DFT results

DFT (r2SCAN) predicts that AgZn3GaS5 (space group P1, triclinic) has a r2SCAN electronic dielectric constant of 5.71.

DFT (r2SCAN) predicts that NaCuSiS3 (space group Cc, monoclinic) has a r2SCAN electronic dielectric constant of 5.50.

DFT (r2SCAN) gives Sc2TiO5 (space group Cmc2_1, orthorhombic) a r2SCAN electronic dielectric constant of 4.39.

DFT (r2SCAN) predicts that Sc6MoO12 (space group R-3, rhombohedral) has a r2SCAN electronic dielectric constant of 5.12.

DFT (r2SCAN) predicts that CaGe4O9 (space group C2, monoclinic) has a r2SCAN electronic dielectric constant of 3.27.

DFT (r2SCAN) predicts that HfSnO4 (space group P2/c, monoclinic) has a r2SCAN electronic dielectric constant of 4.22.

DFT (r2SCAN) gives ZnIn2SnO6 (space group R3, rhombohedral) a r2SCAN electronic dielectric constant of 4.35.

DFT (r2SCAN) predicts that CAS2 (space group P-3c1, trigonal) has a r2SCAN electronic dielectric constant of 2.53.

DFT (r2SCAN) predicts that rubidium niobate (space group Cc, monoclinic) has a r2SCAN electronic dielectric constant of 4.39.

Experiment gives BeSe (F-43m) an electronic permittivity of 6.1. DFT (r2SCAN) gives B8 beryllium selenide a r2SCAN electronic dielectric constant of 10.14.

DFT (r2SCAN) predicts that monazite-type lanthanum arsenate (space group P2_1/c, monoclinic) has a r2SCAN electronic dielectric constant of 3.61.

DFT (r2SCAN) predicts that AgGe2Br5 (space group C2/m) has a r2SCAN electronic dielectric constant of 5.39.

DFT (r2SCAN) gives marcasite-type ruthenium diphosphide (space group Pnnm, orthorhombic) a r2SCAN electronic dielectric constant of 17.41.

DFT (r2SCAN) predicts that chalcopyrite magnesium germanium phosphide has a r2SCAN electronic dielectric constant of 8.36.

DFT (r2SCAN) gives perovskite calcium metaplumbate a r2SCAN electronic dielectric constant of 5.36.

DFT (r2SCAN) predicts that LN-type zinc metatitanate has a r2SCAN electronic dielectric constant of 5.52.

DFT (r2SCAN) predicts that MgSi(BO3)2 (space group R-3, rhombohedral) has a r2SCAN electronic dielectric constant of 2.98.

DFT (r2SCAN) predicts that RbTlBr4 (space group I4_1/a, tetragonal) has a r2SCAN electronic dielectric constant of 3.30.

Measurements on CuAl0.5Ga0.5Se2 (alloy, I-42d) find an electronic permittivity of 5.44 (single crystal, along c, from reflectivity at 3000-4000 cm-1, infrared reflectivity). DFT (r2SCAN) predicts that Cu2GaAlSe4 (space group I-4, tetragonal) has a r2SCAN electronic dielectric constant of 8.09.

DFT (r2SCAN) predicts that beta-KBiSe2 has a r2SCAN electronic dielectric constant of 8.20.

DFT (r2SCAN) predicts that KNaCu6S4 (space group C2/m) has a r2SCAN electronic dielectric constant of 7.65.